cinnabar (HgS): calculated and measured properties

C44. Calculations give 19.01 GPa with r2SCAN+rVV10, 27.62 GPa with vdW-DF-cx, 19.07 GPa with PBE+D3(BJ), 18.71 GPa with r2SCAN+D3(BJ), 18.18 GPa with DFT (PBEsol), 23.6 GPa with DFT (LDA), 15.08 GPa with DFT (r2SCAN), 9.44 GPa with PET-OMat-S (machine-learned potential), 18.2 GPa with PET-MAD-S 1.6+D3(BJ) (machine-learned potential), 18.37 GPa with PET-OMAD-S (machine-learned potential), 18.37 GPa with rev-vdW-DF2, 19.25 GPa with vdW-DF3-opt1 and 19.6 GPa with r2SCAN+rVV10 and r2SCAN. Measurements give 21.4 GPa (α (cinnabar), single crystal, constant electric field).

Electron mobility at 300 K. Calculations give 46.96 cm²/(V s) with PBEsol on HSE06 bands with spin–orbit coupling. Measurements give 45 cm²/(V s) (cinnabar (α, hexagonal)) and 50 cm²/(V s) (cinnabar (trigonal)).

Lattice constant a. Calculations give 4.165 Å with PBE+D3(BJ), 4.25 Å with rVV10, 4.186 Å with rev-vdW-DF2, 4.161 Å with r2SCAN+rVV10, 4.272 Å with DFT (r2SCAN), 4.28 Å with HSE06+D3, 4.11 Å with DFT (PBEsol) and 4.181 Å with r2SCAN+D3(BJ). In the lab it is 4.15 Å (cinnabar), 4.145 Å (cinnabar), 4.149 Å (α, cinnabar) and 4.146 Å (cinnabar).

Electronic dielectric constant. Calculations give 7.65 with r2SCAN and r2SCAN+rVV10, 7.63 with DFT (r2SCAN), 7.5 with r2SCAN+rVV10 shifted to the HSE06 gap, 7.65 with r2SCAN+rVV10 and r2SCAN and 7.06 with hybrid DFT (HSE06). Measurements give 6.3 (α, in the basal plane).

Bulk modulus. Calculations give 22.59 GPa with DFT (PBEsol), 21 GPa with r2SCAN+D4, 23.8 GPa with PET-OMAD-S (machine-learned potential), 17.62 GPa with DFT (r2SCAN), 21.95 GPa with PBE+D3(BJ), 25 GPa with r2SCAN+rVV10, 8.38 GPa with PET-OMat-S (machine-learned potential), 22.79 GPa with rev-vdW-DF2, 25.03 GPa with vdW-DF3-opt1, 22.9 GPa with r2SCAN+D3(BJ), 39.38 GPa with DFT (LDA) and 27.22 GPa with PET-MAD-S 1.6+D3(BJ) (machine-learned potential). Experiment gives 19.4 GPa (α (cinnabar), 298 K).

Heat capacity at 300 K. Calculations give 47.2 J/(K mol HgS) with r2SCAN+rVV10, 48.32 J/(K mol HgS) with PET-OMAD-S (machine-learned potential), 47.32 J/(K mol HgS) with DFT (r2SCAN) and 47.78 J/(K mol HgS) with DFT (PBEsol). Measurements give 48.4 J/(mol K) (heat capacity, at 298 K) and 48.8 J/(mol K) (heat capacity, α (cinnabar), 298 K).